Computed values

## CdO6RuTl2 [R3]
DFT-r2SCAN results
local magnetic moment on Ru: 1.24 μ_B

## RhScTi [P4/nmm]
DFT-r2SCAN results
local magnetic moment on Sc: 0.36 μ_B
local magnetic moment on Rh: 0.06 μ_B

## BaCa3Pd [I4mm]
r²SCAN+rVV10 results
local magnetic moment on Ba: 0.03 μ_B

## AcNpO4 [C2/c]
DFT-r2SCAN results
local magnetic moment on Np: 1.78 μ_B

## Fe6V7 [R-3m]
DFT-r2SCAN results
local magnetic moment on Fe: 1.92 μ_B

## AgF6Mn [P-1]
r²SCAN+U results
local magnetic moment on Ag: -0.60 μ_B
local magnetic moment on Mn: 2.46 μ_B

## AgCuF3 [P4/mbm]
DFT-r2SCAN results
local magnetic moment on Cu: 0.77 μ_B

## Cl6Mn2Na [C2/m]
r²SCAN+U results
local magnetic moment on Mn: 4.17 μ_B

## CuF11NaZr2 [P-1]
DFT-r2SCAN results
local magnetic moment on Cu: 0.80 μ_B

## CoMnSc [Imma]
DFT-r2SCAN results
local magnetic moment on Sc: -0.56 μ_B
local magnetic moment on Mn: 3.16 μ_B
local magnetic moment on Co: 1.61 μ_B

## BaF6V [P-1]
r²SCAN+U results
local magnetic moment on V: 0.77 μ_B

## europium monotelluride [Pm-3m]
r²SCAN+rVV10 results
local magnetic moment on Eu: 6.95 μ_B
local magnetic moment on Te: -0.09 μ_B
experiment: EuTe (NaCl type, Fm-3m): ordered moment 6.94 μB (for Eu, extrapolated to 0 K)

## ordered Zr0.5Ti0.5Mn [P4/mmm]
DFT-r2SCAN results
local magnetic moment on Zr: -0.64 μ_B
local magnetic moment on Ti: -1.14 μ_B
local magnetic moment on Mn: 3.26 μ_B

## AgCa2F6 [P-1]
DFT-r2SCAN results
local magnetic moment on Ag: 0.59 μ_B

## CdF4Na [P21/c]
DFT-r2SCAN results
local magnetic moment on Cd: 0.24 μ_B

## AgSr8Zn2 [Cm]
DFT-r2SCAN results
local magnetic moment on Ag: -0.05 μ_B

## C16H22Ce2O14P4 [P-1]
r²SCAN+rVV10 results
local magnetic moment on Ce: 0.94 μ_B

## Co2InNp2 [P4/mbm]
DFT-r2SCAN results
local magnetic moment on Np: 3.44 μ_B
local magnetic moment on Co: -1.25 μ_B

## Sr3ZnIrO6 [C2/c]
DFT-r2SCAN results
local magnetic moment on Ir: 0.46 μ_B
experiment: Sr3ZnIrO6 (R-3c): ordered moment 0.87 μB (for Ir, at 1.5 K, by neutron diffraction, on a powder)

## Ba3Mn2MoO9 [P-3m1]
r²SCAN+U results
local magnetic moment on Mn: 3.53 μ_B
local magnetic moment on Mo: 0.05 μ_B

## RbCdUBr6 [P-31c]
r²SCAN+U results
local magnetic moment on U: 2.79 μ_B

## B3Li6O9Yb [P21/c]
DFT-r2SCAN results
local magnetic moment on Yb: 0.91 μ_B

## CoNNi2Pt [P4/mmm]
DFT-r2SCAN results
local magnetic moment on Co: 1.81 μ_B
local magnetic moment on Ni: 0.52 μ_B
local magnetic moment on Pt: 0.31 μ_B
local magnetic moment on N: 0.09 μ_B

## AlS8W4 [F-43m]
DFT-r2SCAN results
local magnetic moment on W: 0.15 μ_B

## Gd3CoNi [C2/m]
DFT-r2SCAN results
local magnetic moment on Co: -1.43 μ_B
local magnetic moment on Ni: -0.16 μ_B

## ZrPd2Zn3 [P4mm]
DFT-r2SCAN results
local magnetic moment on Zr: 0.37 μ_B

## PbPu2S6Tl3 [C2/m]
r²SCAN+rVV10 results
local magnetic moment on Pu: 4.39 μ_B

## As2CaNiRu [I-4m2]
DFT-r2SCAN results
local magnetic moment on Ni: 0.21 μ_B
local magnetic moment on Ru: 0.14 μ_B

## BaBr6CsNp [P-31c]
r²SCAN+U results
local magnetic moment on Np: 3.78 μ_B

## InPu3Rb3S8 [R-3m]
r²SCAN+rVV10 results
local magnetic moment on Pu: 4.51 μ_B

## Cs2NaCmBr6 [Fm-3m]
r²SCAN+rVV10 results
μ_Cm: 6.72 μ_B

## Ge4Nb3Ni4 [Immm]
DFT-r2SCAN results
local magnetic moment on Ni: 0.19 μ_B